DFT results

Q: What does r²SCAN+rVV10 give for ordered W0.5Mo0.5S2 in R-3m?
A: The formation energy is -0.95 eV/atom.

Q: What does r²SCAN+rVV10 give for MgSc4 in C2/m?
A: The formation energy is 0.01 eV/atom.

Task: estimate the vdW-DF-C09 result for Br2HSc in P6_3/mmc.
Answer: formation energy -1.76 eV/atom

Task: estimate the DFT (r2SCAN) result for NiPdRh in I4mm.
Answer: formation energy 0.03 eV/atom

Q: What does DFT (r2SCAN) give for B4Be4Nb3V in P-6m2?
A: The formation energy is -0.64 eV/atom.

Task: estimate the DFT (r2SCAN) result for Ge2C3 in C2/m.
Answer: formation energy 0.96 eV/atom

Task: estimate the r²SCAN+U result for Fe2O9PdSr3 in P-3m1.
Answer: formation energy -2.03 eV/atom

Q: What does r²SCAN+rVV10 give for As5La7Te in Cmcm?
A: The formation energy is -1.69 eV/atom.

Task: estimate the BEEF-vdW result for L12 Rh3Sc.
Answer: formation energy -0.63 eV/atom
In experiments on Rh3Sc (Pm-3m), the formation enthalpy is -207 kJ/mol (by direct synthesis calorimetry).

Task: estimate the r²SCAN+D3(BJ) result for P3S2SbSe4 in Cm.
Answer: formation energy -0.08 eV/atom

Task: estimate the PET-OMat (a learned potential that was trained on PBE), at its own relaxed structure and not DFT's result for orthorhombic Ru2Si3.
Answer: formation energy -0.58 eV/atom

Q: What does DFT (LDA) give for CdMg2Se3 in C2/m (remark: doubtful: it includes the strain energy of another functional's geometry)?
A: The formation energy is -1.04 eV/atom.